Simulation summary

Calculations on zinc germanium phosphide in P4̄m2, tetragonal (calculated at 300 K) with r2SCAN yield a lattice thermal conductivity (a) of 54 W/(m K), a lattice thermal conductivity (b) of 54 W/(m K) and a lattice thermal conductivity (c) of 45 W/(m K). Experiment gives ZnGeP2 (I-42d) a thermal conductivity of 35 W/(m K) (single crystal, in the basal plane) and a thermal conductivity of 36 W/(m K) (along c, 300 K). Calculations on CuZn2MnS4 in I-42m with r2SCAN yield a plasma frequency of 2.34 eV, a rms Fermi velocity of 3.31 ×10⁵ m/s, a resistivity times mean free path of 33.3 ×10⁻¹⁶ Ω m², a lowest plasma frequency of 1.84 eV, a highest plasma frequency of 2.55 eV and a resistivity times mean free path along best axis of 28.2 ×10⁻¹⁶ Ω m². Calculations on CeIr₂Sn₂ in P4/nmm, tetragonal with r2SCAN yield a states at Fermi level with spin-orbit coupling of 0.58 per eV per atom. With r2SCAN+rVV10, we obtain for Y₆Ge₂TeSe₃ in C2/m, monoclinic a field gradient Vzz (Ge) of 0.72 ×10²¹ V/m², a field gradient's asymmetry (Ge) of 0.66, a quadrupole coupling size (Ge) of 3.39 MHz, a highest NQR line (Ge) of 0.545 MHz, a field gradient Vzz (Te) of 2.64 ×10²¹ V/m² and a field gradient's asymmetry (Te) of 0.66. With HSE06, we obtain for BaYCuS₃ in Cmcm, orthorhombic a calculated smallest direct gap of 2.399 eV. Calculations on a N(O) center in witherite (barium carbonate) in Pnma, orthorhombic (crystallographic site 4c, frac. coords. [0.09, 0.25, 0.6]) with r2SCAN with HSE06 band edges (remark: further charges may be stable) yield a unpaired electrons (charge 0) of 1 and a unpaired electrons (charge -1) of 0.00. Calculations on β-YbPdSn with r2SCAN yield a plasma frequency of 3.00 eV, a rms Fermi velocity of 2.92 ×10⁵ m/s, a resistivity times mean free path of 17.5 ×10⁻¹⁶ Ω m², a lowest plasma frequency of 2.55 eV, a highest plasma frequency of 3.28 eV and a resistivity times mean free path along best axis of 14.2 ×10⁻¹⁶ Ω m². With r2SCAN+rVV10, we obtain for an InGaSb₂ (001) [zincblende (100)]/K₂HgO₂ (001) junction a work of separation of 0.51 J/m², a shortest distance across of 2.19 Å and an interface dipole of 3.04 eV. Calculations on SrHgNiF6 in P-31c with r2SCAN+U shifted to the HSE06 gap yield a refractive index at long wavelengths of 1.55, an electronic permittivity of 2.40, a refractive index at 589 nm of 1.56, a birefringence at long wavelengths of 0.039, a birefringence at 589 nm of 0.043 and a Abbe number of 48. Calculations on LaMg9Zn3 in C2/m with r2SCAN yield a width of hyperbolic range of 0.00 eV and a mean interband ε2 from 800 to 2500 nm of 62. With HSE06, we obtain for Tl2MnSnTe4 in I-42m a bulk modulus of 21 GPa. Calculations on MgFeTiO₄ in P4₁22, tetragonal with r2SCAN+U yield a nearest neighbours (Ti–O) of 1.91 Å, a nearest neighbours (Fe–O) of 2.00 Å and a nearest neighbours (Mg–O) of 2.07 Å. With PBEsol, we obtain for Cu₂Sn₂AsBiSb₂ in C2, monoclinic an energy of formation of 0.10 eV per atom. Calculations on WRhZn in P4/nmm, tetragonal with r2SCAN yield a states at Fermi level with spin-orbit coupling of 0.30 per eV per atom and a cohesive energy with spin-orbit coupling of 4.99 eV/atom. With r2SCAN, we obtain for the Ti₅CuGa₃(101̄0) surface in P6₃/mcm, hexagonal a surface energy of 1.80 J/m². Calculations on interstitial Li in Nb2P4O15 in P21 with r2SCAN with HSE06 band edges yield a unpaired electrons (charge +1) of 0.00 and a unpaired electrons (charge 0) of 1. Calculations on CdSe (101̄0) with an Au overlayer with r2SCAN yield an interface energy of 0.53 J/m². With PBEsol, we obtain for La3Rh4Ge4 in Immm an energy of formation of -0.93 eV per atom. With r2SCAN, we obtain for Rh₄ZnGa₃ in Pmmm, orthorhombic a nearest neighbours (Rh–Ga) of 2.55 Å and a nearest neighbours (Rh–Zn) of 2.59 Å. With HSE06+SOC, we obtain for electrons as charge carriers in MgCd₂ZnO₄ in Imma, orthorhombic a Seebeck coefficient at 300 K (doping 1e+18 per cm³) of -300 μV/K, a Seebeck coefficient at 300 K (doping 1e+19 per cm³) of -125 μV/K and a Seebeck coefficient at 300 K (doping 1e+20 per cm³) of -33 μV/K. With r2SCAN+U+rVV10, we obtain for K₂TlVCl₆ in P1̄, triclinic a net moment of 0.00 μB per atom. With r2SCAN+U, we obtain for BiFeO₄ in I4₁md, tetragonal an energy of formation of -1.26 eV per atom. Calculations on Ba₄Si₂Te₅Se₃ in P1, triclinic with r2SCAN+rVV10 yield an elastic constant (C24) of 13.0 GPa, an elastic constant (C25) of -0.3 GPa, an elastic constant (C26) of 0.4 GPa, an elastic constant (C34) of -6.3 GPa, an elastic constant (C35) of -0.4 GPa and an elastic constant (C36) of 0.7 GPa. Calculations on diaspore (AlO(OH)) in Pnma (at 600 K) with r2SCAN yield a lattice thermal conductivity (a) of 9.5 W/(m K), a lattice thermal conductivity (b) of 19 W/(m K) and a lattice thermal conductivity (c) of 9.3 W/(m K).